Task: estimate the r2SCAN meta-GGA result for Cd₆ZnSe₇ in R3m, No. 160.
Answer: lowest zone-centre optic mode frequency (negative when imaginary) 19.08 cm⁻¹, orientation-averaged phonon thermal conductivity at 300 K 4.747 W m-1 K-1, κL perpendicular to c at 300 K 4.668 W m-1 K-1, c-axis component of the lattice thermal conductivity tensor at 300 K 4.904 W m-1 K-1 and mean phonon thermal conductivity κph at 300 K, excluding phonon-isotope scattering 4.849 W m-1 K-1

Task: estimate the r2SCAN meta-GGA result for Al4SiC4 in P63mc (+2% uniaxial strain along [1-100]).
Answer: lowest zone-centre optic mode frequency (negative when imaginary) 84.75 cm⁻¹

Q: What does PET-MAD-S 1.6 (machine-learned potential) give for CdZn3S3Se in R3m (+3% shear strain between [0001] and [11-20])?
A: The lowest zone-centre optic mode frequency (negative when imaginary) is 39.52 cm⁻¹.

Q: What does HSE06 hybrid DFT give for PbZn₃TeSe₃ in Pm, No. 6?
A: The lowest zone-centre optic mode frequency (negative when imaginary) is 37.51 cm⁻¹.

Task: estimate the HSE06 hybrid DFT result for V₃Mo₅ in P4/mmm, No. 123.
Answer: lowest zone-centre optic mode frequency (negative when imaginary) 64.69 cm⁻¹

Task: estimate the GGA-PBEsol result for ceria (cerium dioxide) in Fm3̄m, No. 225 (biaxial ε∥ = -3%, (110) plane).
Answer: lowest zone-centre optic mode frequency (negative when imaginary) 283.5 cm⁻¹, average ε∞ 7.621 and long-wavelength refractive index n∞ averaged over polarisation directions 2.761
In experiments on unstrained CeO2 (Fm-3m), the electronic permittivity is 5.31 (single crystal, transmissivity and reflectivity). In experiments on unstrained CeO2 (fluorite, Fm-3m), the refractive index is 2.2 (infrared).

Q: What does SevenNet-l3i5 (machine-learned potential) give for Lu₃TaO₇ in C222₁, No. 20 (fixed La₃TaO₇ cell)?
A: The lowest zone-centre optic mode frequency (negative when imaginary) is -80.28 cm⁻¹.

Task: estimate the SevenNet-0 (machine-learned potential) result for LiCa₄P₃N₆ in Im3̄m, No. 229.
Answer: lowest zone-centre optic mode frequency (negative when imaginary) -347.6 cm⁻¹

Task: estimate the r2SCAN meta-GGA result for CaCu2SiSe4 in I-42m (on the lattice of CaCu2SiS4).
Answer: lowest zone-centre optic mode frequency (negative when imaginary) -52.90 cm⁻¹, average ε∞ 7.414 and long-wavelength refractive index n∞ averaged over polarisation directions 2.723

Task: estimate the PET-MAD-S 1.6+D3(BJ) (machine-learned potential) result for In₄N₃P in Pm, No. 6.
Answer: lowest zone-centre optic mode frequency (negative when imaginary) 69.16 cm⁻¹

Q: What does GFN1-xTB (tight binding) give for laitakarite (Bi4Se3) in R-3m (+3% biaxial strain in the (0001) plane)?
A: The lowest zone-centre optic mode frequency (negative when imaginary) is 21.79 cm⁻¹.

Q: What does HSE06 hybrid DFT give for BaGaAlSe4 in P4/nbm?
A: The lowest zone-centre optic mode frequency (negative when imaginary) is 35.60 cm⁻¹.

Task: estimate the r2SCAN meta-GGA result for Pd₃Cd in Pm3̄m, No. 221.
Answer: lowest zone-centre optic mode frequency (negative when imaginary) 128.3 cm⁻¹

Task: estimate the GGA-PBEsol result for NaRhF₆ in R3̄, No. 148 (biaxial ε∥ = -2.4%, (0001) plane).
Answer: lowest zone-centre optic mode frequency (negative when imaginary) 67.62 cm⁻¹

Q: What does r2SCAN meta-GGA give for wurtz-stannite Cu₂CdSiSe₄ (-1% [100] uniaxial strain)?
A: The lowest zone-centre optic mode frequency (negative when imaginary) is 40.98 cm⁻¹.

Q: What does r²SCAN+D3(BJ)-ATM give for Al₂PSb in Pmc2₁, No. 26 (+2.4% strain along the [001] axis, no transverse cell relaxation)?
A: The lowest zone-centre optic mode frequency (negative when imaginary) is 60.05 cm⁻¹.

Q: What does PET-OMat-S (machine-learned potential) give for MgZr3Ti2 in P4/mmm?
A: The lowest zone-centre optic mode frequency (negative when imaginary) is 55.41 cm⁻¹.

Task: estimate the MACE-MPA-0 (machine-learned potential) result for Pt₂Au₃ in R3̄m, No. 166 (biaxial ε∥ = -1%, (0001) plane).
Answer: lowest zone-centre optic mode frequency (negative when imaginary) 26.71 cm⁻¹

Task: estimate the MACE-MPA-0 (machine-learned potential) result for BaSi2 in P4332 (+2% biaxial strain in the (111) plane).
Answer: lowest zone-centre optic mode frequency (negative when imaginary) 62.17 cm⁻¹

Q: What does GGA-PBEsol give for La6LuScO2 in Fm-3m?
A: The lowest zone-centre optic mode frequency (negative when imaginary) is 48.46 cm⁻¹.

Task: estimate the PET-MAD-S 1.6 (machine-learned potential) result for B6P2AsSb3 in P3m1 (-2.4% biaxial strain in the (10-10) plane, other dimensions held).
Answer: lowest zone-centre optic mode frequency (negative when imaginary) 64.92 cm⁻¹

Task: estimate the HSE06+D3 result for AsSI in P21/m (on the lattice of AsSBr).
Answer: lowest zone-centre optic mode frequency (negative when imaginary) -42.32 cm⁻¹

Task: estimate the DFT-LDA result for MgAl₂Se₄ in R3̄m, No. 166.
Answer: lowest zone-centre optic mode frequency (negative when imaginary) 40.84 cm⁻¹

Task: estimate the r2SCAN meta-GGA result for cobalt distannide in I4/mcm, No. 140 (-1.5% [110] uniaxial strain).
Answer: lowest zone-centre optic mode frequency (negative when imaginary) 99.08 cm⁻¹